Simulation summary

Zr-Ga compound Zr3Ga (Pm-3n) by PET-OMAD-S (machine-learned potential) → min. optical phonon freq. at Γ (imag. as negative) 86.84 cm⁻¹, linear CTE α_avg (300 K) 11.78 ppm/°C, Grüneisen parameter at 300 K 1.706, constant-pressure heat capacity (Cp) at 300 K 98.40 J/(mol K), third-law entropy at 298.15 K 155.72 J/(mol K)
GaAlAs2 (gallium aluminum arsenide) (Pmm2) by PET-OMAD-S (machine-learned potential) → min. optical phonon freq. at Γ (imag. as negative) 55.95 cm⁻¹, linear CTE α_avg (300 K) 4.552 ppm/°C, Grüneisen parameter at 300 K 0.540, constant-pressure heat capacity (Cp) at 300 K 91.20 J/(mol K), third-law entropy at 298.15 K 125.56 J/(mol K)
SrCa2P2 (strontium calcium phosphide) (P-3m1) by PET-OMAD-S (machine-learned potential) → min. optical phonon freq. at Γ (imag. as negative) 109.7 cm⁻¹, linear CTE α_avg (300 K) 14.05 ppm/°C, Grüneisen parameter at 300 K 1.170, constant-pressure heat capacity (Cp) at 300 K 118.70 J/(mol K), third-law entropy at 298.15 K 165.00 J/(mol K)
BaSrAg2P2 (barium strontium silver phosphide) (P-3m1) by PBEsol → min. optical phonon freq. at Γ (imag. as negative) 77.82 cm⁻¹, linear CTE α_avg (300 K) 14.24 ppm/°C, linear thermal expansion coefficient perpendicular to the c axis at 300 K 12.79 ppm/°C, linear thermal expansivity along c at 300 K 17.14 ppm/°C, Grüneisen parameter at 300 K 1.512, constant-pressure heat capacity (Cp) at 300 K 145.62 J/(mol K)
ZrSnO4 (zirconium tin oxide) (P2_1/c) by PET-OMAD-S (machine-learned potential) → min. optical phonon freq. at Γ (imag. as negative) 73.61 cm⁻¹, linear CTE α_avg (300 K) 3.517 ppm/°C, Grüneisen parameter at 300 K 0.775, constant-pressure heat capacity (Cp) at 300 K 116.28 J/(mol K), third-law entropy at 298.15 K 116.04 J/(mol K)
Ta-Al compound Ta3Al5 (Cmmm) by PET-OMAD-S (machine-learned potential) → min. optical phonon freq. at Γ (imag. as negative) 86.58 cm⁻¹, linear CTE α_avg (300 K) 9.300 ppm/°C, Grüneisen parameter at 300 K 1.676, constant-pressure heat capacity (Cp) at 300 K 182.80 J/(mol K), third-law entropy at 298.15 K 221.36 J/(mol K)
CaH2 (Fm-3m) by PBEsol → min. optical phonon freq. at Γ (imag. as negative) 695.2 cm⁻¹, linear CTE α_avg (300 K) 12.85 ppm/°C, Grüneisen parameter at 300 K 1.068, constant-pressure heat capacity (Cp) at 300 K 39.27 J/(mol K), third-law entropy at 298.15 K 36.15 J/(mol K); vs experimental value: CaH2 (Pnma): heat capacity = 41 J/(mol K) (single crystal, 298 K), standard entropy = 41.4 J/(mol K) (298.15 K, assessed standard value)
rocksaline MgMoN2, 3 GPa by PBEsol → min. optical phonon freq. at Γ (imag. as negative) 125.6 cm⁻¹, linear CTE α_avg (300 K) 5.147 ppm/°C, linear thermal expansion coefficient perpendicular to the c axis at 300 K 4.867 ppm/°C, linear thermal expansivity along c at 300 K 5.706 ppm/°C, Grüneisen parameter at 300 K 1.452, constant-pressure heat capacity (Cp) at 300 K 67.20 J/(mol K)
Mo-Ni compound MoNi2 (P6/mmm) by r²SCAN → min. optical phonon freq. at Γ (imag. as negative) 94.74 cm⁻¹, linear CTE α_avg (300 K) 8.532 ppm/°C, linear thermal expansion coefficient perpendicular to the c axis at 300 K 9.040 ppm/°C, linear thermal expansivity along c at 300 K 7.518 ppm/°C, Grüneisen parameter at 300 K 2.017, constant-pressure heat capacity (Cp) at 300 K 71.52 J/(mol K)
Ga5P3Sb2 (I-4m2) by r²SCAN → min. optical phonon freq. at Γ (imag. as negative) 41.84 cm⁻¹, linear CTE α_avg (300 K) 5.521 ppm/°C, Grüneisen parameter at 300 K 0.721, constant-pressure heat capacity (Cp) at 300 K 227.8 J/(mol K), third-law entropy at 298.15 K 313.3 J/(mol K)
platinum (Pt) (P6_3/mmc) by PBEsol → min. optical phonon freq. at Γ (imag. as negative) 25.01 cm⁻¹, linear CTE α_avg (300 K) 8.814 ppm/°C, Grüneisen parameter at 300 K 2.717, constant-pressure heat capacity (Cp) at 300 K 25.93 J/(mol K), third-law entropy at 298.15 K 42.06 J/(mol K); vs experimental value: Pt (Fm-3m): Grüneisen parameter = 2.54 (derived from expansion, compressibility and heat capacity), heat capacity = 26.1 J/(mol K) (at STP), standard entropy = 41.6 J/(mol K) (298.15 K, evaluated compilation); Pt (face-centered cubic, Fm-3m): linear thermal expansion coefficient = 9 10⁻⁶/K
aluminium orthophosphate (AlPO4) (I-4) by PBEsol → min. optical phonon freq. at Γ (imag. as negative) 112.5 cm⁻¹, linear CTE α_avg (300 K) 14.84 ppm/°C, Grüneisen parameter at 300 K 0.493, constant-pressure heat capacity (Cp) at 300 K 92.88 J/(mol K), third-law entropy at 298.15 K 97.86 J/(mol K); vs experimental value: AlPO4 (high cristobalite, cubic, F-43m): linear thermal expansion coefficient = 1.93 10⁻⁶/K (above transition at 202 C, high-temperature XRD); AlPO4 (phase not stated): heat capacity = 93.2 J/(mol K) (single crystal, 298 K), standard entropy = 21.7 cal/(mol K) (298 K); AlPO4 (α-quartz type, P3121): Grüneisen parameter = 0.608 (298 K, ultrasonic pulse)
θ-Al2Cu by PBEsol → min. optical phonon freq. at Γ (imag. as negative) 145.7 cm⁻¹, linear CTE α_avg (300 K) 14.77 ppm/°C, linear thermal expansion coefficient perpendicular to the c axis at 300 K 12.12 ppm/°C, linear thermal expansivity along c at 300 K 20.07 ppm/°C, Grüneisen parameter at 300 K 1.821, constant-pressure heat capacity (Cp) at 300 K 70.92 J/(mol K); vs experimental value: linear thermal expansion coefficient = 16.1 10⁻⁶/K, heat capacity = 73.56 J/(mol K) (290 to 373 K, mean over 17-100 C)
SnHfO3 (tin hafnium oxide) (P2_1/m) by PBEsol → min. optical phonon freq. at Γ (imag. as negative) 72.40 cm⁻¹, relative permittivity εr (electronic contribution, averaged over directions) 6.343, linear CTE α_avg (300 K) 8.061 ppm/°C, Grüneisen parameter at 300 K 0.948, constant-pressure heat capacity (Cp) at 300 K 100.85 J/(mol K), third-law entropy at 298.15 K 112.85 J/(mol K)
TaIrSi (F-43m) by r²SCAN → min. optical phonon freq. at Γ (imag. as negative) 201.2 cm⁻¹, linear CTE α_avg (300 K) 4.784 ppm/°C, Grüneisen parameter at 300 K 1.518, constant-pressure heat capacity (Cp) at 300 K 68.46 J/(mol K), third-law entropy at 298.15 K 84.48 J/(mol K)
Hf3GeO8 (P-43m) by PET-OMAD-S (machine-learned potential) → min. optical phonon freq. at Γ (imag. as negative) 110.6 cm⁻¹, linear CTE α_avg (300 K) 6.468 ppm/°C, Grüneisen parameter at 300 K 1.584, constant-pressure heat capacity (Cp) at 300 K 225.0 J/(mol K), third-law entropy at 298.15 K 219.0 J/(mol K)
Be4CdTe5 (I-4m2) by r²SCAN → min. optical phonon freq. at Γ (imag. as negative) 40.78 cm⁻¹, linear CTE α_avg (300 K) 7.271 ppm/°C, Grüneisen parameter at 300 K 0.832, constant-pressure heat capacity (Cp) at 300 K 217.8 J/(mol K), third-law entropy at 298.15 K 313.4 J/(mol K)
Ga2AlPAs2 (Cm) by PBEsol → min. optical phonon freq. at Γ (imag. as negative) 82.13 cm⁻¹, linear CTE α_avg (300 K) 4.539 ppm/°C, Grüneisen parameter at 300 K 0.602, constant-pressure heat capacity (Cp) at 300 K 134.70 J/(mol K), third-law entropy at 298.15 K 176.58 J/(mol K)
stannite AZTS (Ag2ZnSnS4) by PBEsol → min. optical phonon freq. at Γ (imag. as negative) 44.60 cm⁻¹, linear CTE α_avg (300 K) 4.103 ppm/°C, Grüneisen parameter at 300 K 0.472, constant-pressure heat capacity (Cp) at 300 K 184.64 J/(mol K), third-law entropy at 298.15 K 291.84 J/(mol K)
Ta2WMo (F-43m) by r²SCAN → min. optical phonon freq. at Γ (imag. as negative) 160.2 cm⁻¹, linear CTE α_avg (300 K) 5.520 ppm/°C, Grüneisen parameter at 300 K 1.720, constant-pressure heat capacity (Cp) at 300 K 97.60 J/(mol K), third-law entropy at 298.15 K 135.60 J/(mol K)
B2PBi (R3m) by PBEsol → min. optical phonon freq. at Γ (imag. as negative) 122.7 cm⁻¹, linear CTE α_avg (300 K) 5.161 ppm/°C, linear thermal expansion coefficient perpendicular to the c axis at 300 K 5.258 ppm/°C, linear thermal expansivity along c at 300 K 4.966 ppm/°C, Grüneisen parameter at 300 K 0.917, constant-pressure heat capacity (Cp) at 300 K 72.40 J/(mol K)
ScAl5N6 (scandium aluminum nitride) (P31m) by PET-OMAD-S (machine-learned potential) → min. optical phonon freq. at Γ (imag. as negative) 217.7 cm⁻¹, linear CTE α_avg (300 K) 3.157 ppm/°C, Grüneisen parameter at 300 K 0.726, constant-pressure heat capacity (Cp) at 300 K 192.2 J/(mol K), third-law entropy at 298.15 K 137.4 J/(mol K)
ScAsSe3 (P2_1/m) by PET-OMAD-S (machine-learned potential) → min. optical phonon freq. at Γ (imag. as negative) 50.64 cm⁻¹, linear CTE α_avg (300 K) 12.32 ppm/°C, Grüneisen parameter at 300 K 0.796, constant-pressure heat capacity (Cp) at 300 K 120.50 J/(mol K), third-law entropy at 298.15 K 192.90 J/(mol K)
Co-Bi compound CoBi (P6_3/mmc) by PET-OMAD-S (machine-learned potential) → min. optical phonon freq. at Γ (imag. as negative) 108.2 cm⁻¹, linear CTE α_avg (300 K) 12.82 ppm/°C, linear thermal expansion coefficient perpendicular to the c axis at 300 K 18.98 ppm/°C, linear thermal expansivity along c at 300 K 0.501 ppm/°C, Grüneisen parameter at 300 K 1.994, constant-pressure heat capacity (Cp) at 300 K 49.00 J/(mol K)
CuAlS2 (P-4m2) by PET-OMAD-S (machine-learned potential) → min. optical phonon freq. at Γ (imag. as negative) 98.47 cm⁻¹, linear CTE α_avg (300 K) 5.761 ppm/°C, Grüneisen parameter at 300 K 0.763, constant-pressure heat capacity (Cp) at 300 K 87.20 J/(mol K), third-law entropy at 298.15 K 108.20 J/(mol K)
Ca4SiGe (R-3m) by PBEsol → min. optical phonon freq. at Γ (imag. as negative) 99.75 cm⁻¹, linear CTE α_avg (300 K) 14.15 ppm/°C, Grüneisen parameter at 300 K 1.234, constant-pressure heat capacity (Cp) at 300 K 144.30 J/(mol K), third-law entropy at 298.15 K 203.52 J/(mol K)
ZrSSe (Pnma) by PBEsol → min. optical phonon freq. at Γ (imag. as negative) 72.25 cm⁻¹, linear CTE α_avg (300 K) 9.663 ppm/°C, Grüneisen parameter at 300 K 1.233, constant-pressure heat capacity (Cp) at 300 K 70.17 J/(mol K), third-law entropy at 298.15 K 94.23 J/(mol K)
Ba3InO (barium indium oxide) (Pm-3m) by PBEsol → min. optical phonon freq. at Γ (imag. as negative) 35.65 cm⁻¹, linear CTE α_avg (300 K) 16.63 ppm/°C, Grüneisen parameter at 300 K 1.401, constant-pressure heat capacity (Cp) at 300 K 126.95 J/(mol K), third-law entropy at 298.15 K 250.55 J/(mol K)
Al2B3N4As (Imm2) by r²SCAN → min. optical phonon freq. at Γ (imag. as negative) 171.7 cm⁻¹, linear CTE α_avg (300 K) 4.237 ppm/°C, Grüneisen parameter at 300 K 1.140, constant-pressure heat capacity (Cp) at 300 K 142.9 J/(mol K), third-law entropy at 298.15 K 100.4 J/(mol K)
CaBa3 (Fm-3m) by r²SCAN → min. optical phonon freq. at Γ (imag. as negative) 62.94 cm⁻¹, linear CTE α_avg (300 K) 20.92 ppm/°C, Grüneisen parameter at 300 K 0.821, constant-pressure heat capacity (Cp) at 300 K 104.88 J/(mol K), third-law entropy at 298.15 K 237.44 J/(mol K)
In4AlAs5 (I-4m2) by r²SCAN → min. optical phonon freq. at Γ (imag. as negative) 45.99 cm⁻¹, linear CTE α_avg (300 K) 4.534 ppm/°C, Grüneisen parameter at 300 K 0.582, constant-pressure heat capacity (Cp) at 300 K 234.9 J/(mol K), third-law entropy at 298.15 K 366.9 J/(mol K)
cotunnite-type PbBr2 (Pnma), at 6 GPa by PET-OMAD-S (machine-learned potential) → min. optical phonon freq. at Γ (imag. as negative) 30.20 cm⁻¹, linear CTE α_avg (300 K) 15.40 ppm/°C, Grüneisen parameter at 300 K 1.728, constant-pressure heat capacity (Cp) at 300 K 75.03 J/(mol K), third-law entropy at 298.15 K 141.48 J/(mol K); vs experimental value: PbBr2 (C23, Pnma) at ambient pressure: standard entropy = 161.4 J/(mol K) (298 K); PbBr2 (Pnma) at ambient pressure: heat capacity = 80.12 J/(mol K) (298 K)